Computed values

Crystal & Symmetry & Method & HSE06 spin-splitting energy ΔE at the CBM [meV] & Bandgap calculated using HSE06 with SOC [eV] & VB-edge spin splitting Δv from HSE06 [meV] & HSE06 lowest direct band gap minus fundamental band gap, both including spin–orbit coupling [eV] & Valence-band-edge valley splitting calculated with HSE06 [meV] & lab value \\
\hline
AgBiP2S6 & C2, no. 5 & HSE06 with spin-orbit coupling & 545 & 2.06 & 14 & 0.15 & 14 & AgBiP2S6 (P-1): band gap 1.7 eV (powder, 295 K, diffuse reflectance) \\